Measurements on MgAu (Pm-3m) find a heat capacity of 49.8 J/(mol K) (290 to 373 K, mean over 17-100 C). Calculations on B2 MgAu (Pm-3m) with PET-OMAD-S (machine-learned potential) yield a linear CTE α$_{avg}$ (300 K) of 21.17 ×10⁻⁶ K⁻¹, a Grüneisen γ(300 K) of 2.389, a C$_{p}$ at 300 K of 49.34 J/(mol K) and an absolute entropy at 298.15 K of 81.02 J/(mol K). As measured, Cu (Fm-3m) at ambient pressure has a linear thermal expansion coefficient of 16 10⁻⁶/K (bonding wire), a heat capacity of 24.5 J/(mol K) (300 K) and a standard entropy of 33.2 J/(mol K) (298.15 K, evaluated compilation). As measured, Cu (fcc, Fm-3m) at ambient pressure has a Grüneisen parameter of 1.96 (298 K, from expansion, compressibility and heat capacity). Calculations on fcc copper (Cu) (P = 6 GPa) with PET-OMAD-S (machine-learned potential) yield a linear CTE α$_{avg}$ (300 K) of 13.88 ×10⁻⁶ K⁻¹, a Grüneisen γ(300 K) of 2.155, a C$_{p}$ at 300 K of 23.89 J/(mol K) and an absolute entropy at 298.15 K of 29.99 J/(mol K). Calculations on cubic CaMg$_{3}$S$_{4}$ (Pm-3m) with DFT (PBEsol) yield a linear CTE α$_{avg}$ (300 K) of 16.47 ×10⁻⁶ K⁻¹, a Grüneisen γ(300 K) of 1.790, a C$_{p}$ at 300 K of 186.96 J/(mol K) and an absolute entropy at 298.15 K of 218.16 J/(mol K). With DFT (PBEsol), we obtain for ZrTi2B6 (R-3m) a linear CTE α$_{avg}$ (300 K) of 4.718 ×10⁻⁶ K⁻¹, a Grüneisen γ(300 K) of 1.304, a C$_{p}$ at 300 K of 136.26 J/(mol K) and an absolute entropy at 298.15 K of 90.99 J/(mol K).